First-principles data

| compound | space group | case | theory | mean atomic volume [Å³/atom] | lab value |
|---|---|---|---|---|---|
| HfTe₅ | No. 8 | - | r2SCAN+rVV10 | 32.4 | HfTe5 (Cmcm): volume 32.95 Å³/atom (diffraction) |
| Dy₂O₃ | No. 206 | - | BEEF-vdW | 15.4 | volume 15.01 Å³/atom (diffraction) |
| SnBiTe₃ | No. 160 | - | r2SCAN+rVV10 | 33.2 | - |
| Ga₂Cu₂Ge | No. 164 | - | HISS | 15.7 | - |
| Zn₂Ni₃Zr | No. 164 | - | r2SCAN meta-GGA | 13.1 | - |
| Co3PtNi2 | P2/m | - | r2SCAN meta-GGA | 11.7 | - |
| AlB2-type CaSi₂ | - | pressure: 10 GPa | mBEEF | 18.1 | CaSi2 (P-3m1) at ambient pressure: volume 22.25 Å³/atom (diffraction) |
| CaMgIr2Ga2 | P-3m1 | - | r2SCAN meta-GGA | 18.3 | - |